* K3InCl4 in Cmmm, No. 65: r2SCAN r2SCAN gap without the coupling 3.79 eV
* C8H18Cl6N10P6 in P-1: r2SCAN r2SCAN gap without the coupling 3.99 eV
* Sr(HF2)2 in Fddd, No. 70: r2SCAN r2SCAN gap without the coupling 8.32 eV
* Rb2PO3F in Pnma, No. 62: r2SCAN r2SCAN gap without the coupling 5.19 eV
* YBi3V4O16 in C222: r2SCAN r2SCAN gap without the coupling 3.04 eV
* CsTlSiSe2S in C2/m: r2SCAN r2SCAN gap without the coupling 2.67 eV
* Ba2SrIn2As4 in C2/m, No. 12: r2SCAN r2SCAN gap without the coupling 0.47 eV
* Rb2ZnPd2O6 in C2/m: r2SCAN r2SCAN gap without the coupling 1.69 eV
* In(SH)Se in Cmc2_1, No. 36: r2SCAN r2SCAN gap without the coupling 1.81 eV
* Sr3SbN in P6_3/mmc, No. 194: r2SCAN r2SCAN gap without the coupling 1.22 eV; vs experiment: Sr3SbN (Pm-3m): band gap 1.15 eV (powder, diffuse reflectance)
* TlCuZrSe3 in Cmcm, No. 63: r2SCAN r2SCAN gap without the coupling 0.54 eV
* La2NICl2 in C2/m, No. 12: r2SCAN r2SCAN gap without the coupling 2.30 eV